Computed values

compound & space group & system & observed & theory & result \\
\hline
body-centered cubic Na & - & 8 GPa & Na (Im-3m) at ambient pressure: volume 39.49 Å³/atom (293 K, diffraction) & DFT (LDA) & atomic volume 22.1 A^3/atom \\
ordered ZnI$_{1.5}$Br$_{0.5}$ & C2 & - & - & r2SCAN+rVV10 & density 4.75 g cm⁻³; energy relative to the most stable decomposition products 7 meV/atom; cohesive energy per atom 2.29 eV atom⁻¹ \\
LaOI & P4/nmm & - & optical gap 4.82 eV (powder, diffuse reflectance edge) & DFT (r2SCAN) & computed minimum direct band gap 3.716 eV \\
InAlO$_3$ & R3m & +2.4% (0001) biaxial strain, out-of-plane dimension fixed & - & MACE-MPA-0 (machine-learned potential) & energy relative to the unstrained structure 15.74 meV/atom; mean biaxial stress (tension positive) 8.859 GPa \\
CeRhPt$_2$ & P$\bar{3}$m1 & - & - & DFT (r2SCAN) & atomic volume 17.3 A^3/atom \\
AuSe$_2$ & P$\bar{3}$m1 & - & - & r2SCAN+rVV10, from the Fermi surface & mean free-carrier plasma frequency ω$_{pl}$ 7.81 eV \\
NiSnF$_4$ & Fdd2 & - & - & r2SCAN+U & density 5.02 g cm⁻³; energy relative to the most stable decomposition products 138 meV/atom \\
OsAsP & Pmn2$_1$ & - & - & r2SCAN+rVV10 & static dielectric constant ε$_0$ 28.1 \\